Calculations on Cr₃Te₂Se₂ (C2/m, #12) (↑↓↑↓ spin stacking of (010) planes) with hybrid DFT (HSE06) yield a density of states N(E) averaged over approximately E_F ± 0.4 eV of 0.218 states/eV per atom and a highest spin moment of any atom of 3.571 Bohr magnetons. With DFT (PBEsol), we obtain for ZrNi2Zn3 (P6/mmm) (remark: doubtful: two programs disagree under PBEsol) a frequency of the lowest Γ-point optical mode (negative values denote imaginary frequencies) of 35.71 1/cm. Calculations on Er₂Re₃Co (P6₃/mmc, #194) with PBEsol+DMFT at 600 K with a fixed double counting (remark: 4f levels left out) yield a magnetic-ion share of the DMFT DOS at the gap edge where that share is smaller (0 if gapless or if a wide band sets the gap) of 0.00 %. Calculations on HfZr5N6 (P63/mcm) with DFT (PBEsol) yield an enthalpy of formation of -1.9 eV/atom. Calculations on Mo₅Mn (Cmmm, #65) with DFT (r2SCAN) yield a mean atoms-in-molecules (AIM) charge on Mo of -0.03 e and a mean atoms-in-molecules (AIM) charge on Mn of 0.17 e. With HSE06 + SOC, we obtain for electrons in magnesium pyrovanadate (P1̄, #2) (remark: The electrons are so heavy that they may hop rather than move in bands, which the calculation assumes) a maximum S²σ/τ at 300 K of 4.6 ×10¹⁰ W/(m K² s), a maximum S²σ/τ at 600 K of 5.4 ×10¹⁰ W/(m K² s) and a maximum S²σ/τ at 900 K of 5.2 ×10¹⁰ W/(m K² s). Calculations on Sn2SbTe4 (Cmmm) with r²SCAN+rVV10 yield a ratio of absorption cross-section to particle volume for a small sphere suspended in water at wavelengths of 400 to 700 nm of 8.1 μm²/μm³ and a ratio of absorption cross-section to particle volume for a small sphere suspended in water at wavelengths of 700 to 1350 nm of 2.1 μm²/μm³. With DFT (r2SCAN), we obtain for Zn7Ga6 (R-3m) a cell volume per atom of 16 Å³ per atom. With DFT (PBEsol), we obtain for SrMg₂P₂ (I4/mmm, #139) (remark: doubtful) an average ε_∞ of 9.496 and an isotropically averaged refractive index n(λ → ∞) of 3.082. Calculations on V₅WRu₄ (P4/mmm, #123) with DFT (r2SCAN) yield a magnetic moment at the W site of -0.12 Bohr magnetons. Calculations on HfTaC (Pnma, #62) with r²SCAN, from the optical spectrum yield a plasma frequency ω_p of the free electrons of 3.85 eV. With DFT (r2SCAN), we obtain for Sr₂Pd₃AuSb₄ (P4̄m2, #115) a total DOS at the Fermi energy calculated with SOC of 0.36 per eV per atom. Calculations on HfAuSi (C2/m, #12) with DFT (r2SCAN) yield an elastic stiffness C46 of 2.0 GPa. Calculations on a substitutional Cl impurity at the S site in HfZrCS (P6₃mc, #186) (1/8 substitution) with BEEF-vdW yield a density of states N(E) averaged over approximately E_F ± 0.4 eV of 0.264 states/eV per atom. Calculations on KVSbI₆ (P312, #149) with r²SCAN+U+rVV10 yield an energy above the convex hull of 43 meV/atom, a ρ_calc of 4.38 g/cm³ and a ΔE_f with SOC of -0.746 eV/atom. With DFT (r2SCAN), we obtain for WC-type molybdenum mononitride (P6̄m2, #187) a partial DOS of Mo 4d states at E_F per eV and Mo atom of 0.87 and a partial DOS of N 2p states at E_F per eV and N atom of 0.14. With DFT (PBEsol), we obtain for a substitutional Sn impurity at the Ga site (site 4 of 6) in Ga₆N₃As₂Sb (Cm, #8) (1/18 substitution) a cell parameter a of 11.94 Å, a unit cell dimension b of 3.627 Å, a unit-cell edge length c of 10.59 Å, an average distance from the impurity site to the 2 nearest atoms of 2.457 Å and a lattice volume change on a per-atom basis of 1.862 %. In experiments on Ni3V2O8 (Cmce), a = 5.932, b = 11.385, c = 8.239 Å (299 K, diffraction, on the paper's own axes). Calculations on Ni3V2O8 (Cmce) with revPBE yield a cell parameter a of 5.985 Å, a unit cell dimension b of 11.572 Å and a unit-cell edge length c of 8.331 Å. With r²SCAN+rVV10 with HSE06 band edges, we obtain for the cubic BP(110)/rhombohedral RbIO₃(112̄0) interface a valence-band edge of BP above that of RbIO₃ of 0.0774 eV and a conduction-band edge of BP above that of RbIO₃ of -1.56 eV. With r²SCAN+rVV10, we obtain for GeAsTe glass (atomic ratio Ge:As:Te = 29:12:59) (remark: a learned potential made the glass; this method failed its lab check; its conductivities tend to be low) a harmonic (Allen-Feldman) thermal conductivity at 600 K of 0.135 W m⁻¹ K⁻¹. With DFT (r2SCAN), we obtain for La4Ni3Rh (Pmm2) a shear modulus μ of 14 GPa and a modulus of elasticity in tension of 38 GPa. With DFT-LDA, we obtain for HfPt₂Cu (I4/mmm, #139) a density of states N(E) averaged over approximately E_F ± 0.2 eV of 0.366 states/eV per atom and a ⟨v_F⟩ of 5.801 10⁵ m/s. With hybrid DFT (HSE06), we obtain for Sc₄CSe₃ (Cmmm, #65) a density of states N(E) averaged over approximately E_F ± 0.2 eV of 0.263 states/eV per atom. Calculations on K₂SrV₃F₁₂ (C2/m, #12) with hybrid DFT (HSE06) yield a calculated E_g^dir of 0.93 eV.